Calculated properties

With r2SCAN and PBEsol+U, we obtain for MnGa2Se4 (manganese selenogallate) in No. 121 an electronic permittivity of 7.41, an ionic permittivity of 2.96, a refractive index of 2.72, a birefringence of 0.054, a reflectance below the gap of 0.214 and an electronic polarisability of 28.4 Å³ per formula unit.
With r2SCAN+U and HSE06, we obtain for NiMnF6 (nickel manganese fluoride) in No. 148 an electronic permittivity of 2.92, an ionic permittivity of 2.59, a refractive index of 1.71, a birefringence of 0.033, a reflectance below the gap of 0.069 and an electronic polarisability of 8.55 Å³ per formula unit.
Calculations on Ga7Te10 in R32 with HSE yield an electronic permittivity of 8.53, a refractive index of 2.92, a birefringence of 0.110, a reflectance below the gap of 0.240 and an electronic polarisability of 91.3 Å³ per formula unit.
With r²SCAN, we obtain for Sr3Sc2O5Se in No. 123 an electronic permittivity of 4.36, a refractive index of 2.09, a birefringence of 0.005, a reflectance below the gap of 0.124, an electronic polarisability of 23.0 Å³ per formula unit and a highest polar longitudinal frequency of 811 cm-1.
With r²SCAN, we obtain for 6H-zinc monosulfide an electronic permittivity of 5.42, an ionic permittivity of 3.07, a refractive index of 2.33, a birefringence of 0.008, a reflectance below the gap of 0.159 and an electronic polarisability of 5.57 Å³ per formula unit. When ZnS (phase not stated) is measured, the electronic permittivity is 5.13 (square of refractive index) and the refractive index is 2.37 (bulk value). When ZnS (wurtzite, P63mc) is measured, the size of the birefringence is 0.004 (single crystal, at 1400 nm).
With HSE, we obtain for intermetallic OsAl2 in No. 139 an electronic permittivity of 14.0, a refractive index of 3.74, a birefringence of 0.147, a reflectance below the gap of 0.334 and an electronic polarisability of 8.03 Å³ per formula unit.
Calculations on CaB2S4 in Cccm with r²SCAN yield an electronic permittivity of 4.98, an ionic permittivity of 3.75, a refractive index of 2.23, a birefringence of 0.218, a reflectance below the gap of 0.145 and an electronic polarisability of 17.2 Å³ per formula unit.
Calculations on BaIn2Te2S2 in Cccm with HSE yield an electronic permittivity of 5.91, a refractive index of 2.43, a birefringence of 0.509, a reflectance below the gap of 0.174 and an electronic polarisability of 34.6 Å³ per formula unit.
Calculations on NbCoSn half-Heusler with r²SCAN yield an electronic permittivity of 22.0, an ionic permittivity of 12.2, a refractive index of 4.69, a birefringence of 0.000, a reflectance below the gap of 0.420 and an electronic polarisability of 10.9 Å³ per formula unit.
Calculations on 2H-MoS2 in P63/mmc with HSE yield an electronic permittivity of 11.3, a refractive index of 3.36, a birefringence of 1.483, a reflectance below the gap of 0.293 and an electronic polarisability of 10.1 Å³ per formula unit. As measured, it has an electronic permittivity of 15.2 (2H, in the basal plane, infrared reflectivity), a refractive index of 4.7 (molybdenite, at 589.3 nm) and a size of the birefringence of 1.34 (layered, uniaxial, at 1550 nm, optically negative, spectroscopic ellipsometry).
With HSE, we obtain for rhombohedral cadmium metatitanate an electronic permittivity of 4.73, a lowest optical vibration at Γ of 112 cm⁻¹ and a highest vibration at Γ, with the longitudinal shift of 761 cm⁻¹.
With r2SCAN and r2SCAN+rVV10, we obtain for SnC2O4 (tin oxalate) in No. 15 an electronic permittivity of 3.38, an ionic permittivity of 6.33, a refractive index of 1.84, a birefringence of 0.159, a reflectance below the gap of 0.087 and an electronic polarisability of 9.85 Å³ per formula unit.